CsCl-type TlBr [Pm3̄m]
functional: vdW-DF-cx
stiffness matrix element C33: 43.4 GPa
stiffness matrix element C44: 11.6 GPa
stiffness matrix element C66: 11.6 GPa
measured: C44 = 7.54 GPa (single crystal)

LiAgScAlS4 [I-4], on the lattice of LiAgAlGaS4
functional: DFT-HSE06
stiffness matrix element C33: 65.57 GPa
stiffness matrix element C44: 18.83 GPa
VRH Poisson's ratio: 0.400
longitudinal sound velocity vl (polycrystalline): 5.077 km/s
transverse elastic wave velocity in the polycrystal: 2.075 km/s
θD from the mean sound velocity: 254.4 K

GaSnTe [R3̄m]
functional: rVV10
stiffness matrix element C33: 43.76 GPa
stiffness matrix element C44: 10.25 GPa
VRH Poisson's ratio: 0.306

matlockite-type SrClF
functional: LAK
stiffness matrix element C33: 84.3 GPa
stiffness matrix element C44: 31.2 GPa
stiffness matrix element C66: 32.7 GPa
measured: C33 = 76.8 GPa (ultrasonic and Brillouin scattering), C44 = 28.7 GPa (ultrasonic and Brillouin scattering), C66 = 31.5 GPa (ultrasonic and Brillouin scattering)